DFT results

TiCu$_3$Te$_2$Se$_2$ (Cmm2) by DFT-r2SCAN -> volume 24.1 Å³ per atom
Fe$_{14}$CrV (Cmmm) by DFT-r2SCAN -> volume 11.8 Å³ per atom
Ca2PtAuN (P4/mmm) by DFT-r2SCAN -> volume 19.2 Å³ per atom
CaAuZn2Sn (I4mm) by DFT-r2SCAN -> volume 21.4 Å³ per atom
La6YAg5 (Cmmm) by DFT-r2SCAN -> volume 28.7 Å³ per atom
Zn$_2$MgSeTe$_2$ (Immm) by DFT-PBEsol -> volume 22.2 Å³ per atom
CuSrLiCl$_5$F (P1) by DFT-HSE06 -> volume 21.8 Å³ per atom
Cu$_3$Ti$_2$ (I4/mmm) by PET-OMat-S (machine-learned potential) -> volume 13.9 Å³ per atom [observed: volume 13.77 Å³/atom (diffraction)]
Sr6C (P-1) by DFT-r2SCAN -> volume 48.3 Å³ per atom
NiPdCo$_2$Ru$_4$ (Amm2) by PET-OMat-S (machine-learned potential) -> volume 12.9 Å³ per atom
Ge$_2$Si$_3$C$_2$ (R3m), external pressure of 2 GPa by DFT-HSE06 -> volume 14.7 Å³ per atom
Ti$_4$Hf$_2$CN$_3$ (C2) by PET-OMat-S (machine-learned potential) -> volume 12.7 Å³ per atom
TaO$_2$ (Fmm2) by HSE06+D3(BJ) -> volume 12.1 Å³ per atom [observed: TaO2 (I41/a): volume 11.31 Å³/atom (diffraction)]
Cu$_2$O$_3$ (Cmmm) by DFT-r2SCAN -> volume 9.9 Å³ per atom
PtRh$_6$Mg (C2/m), external pressure of 2.5 GPa by MACE-MPA-0 (machine-learned potential) -> volume 14.3 Å³ per atom
Al$_5$P$_3$BiSb (R3m) by r²SCAN+rVV10 -> volume 24.1 Å³ per atom
NiCoP (P4/nmm), -1.5% biaxial strain parallel to (100) by DFT-r2SCAN -> volume 10.5 Å³ per atom
Be$_2$Hg$_3$S$_5$ (R3m) by MACE-MPA-0+D3(BJ) (machine-learned potential) -> volume 20.5 Å³ per atom
C$_{20}$H$_{15}$BrO$_3$S (P2$_1$) by r²SCAN+rVV10 -> volume 10.3 Å³ per atom
Mn$_2$Ge (P6$_3$/mmc) by SevenNet-0 (machine-learned potential) -> volume 12.8 Å³ per atom
BaCs$_4$F$_6$ (R$\bar{3}$c) by DFT-r2SCAN -> volume 25.9 Å³ per atom
Al$_4$V$_2$Nb (I4/mmm) by DFT-r2SCAN -> volume 15.3 Å³ per atom
RhRuFeGe (F$\bar{4}$3m) by DFT-PBEsol -> volume 13.1 Å³ per atom
Ti$_3$S$_2$Se$_4$ (P3m1), +1% biaxial strain parallel to (0001) by DFT (LDA) -> volume 19.3 Å³ per atom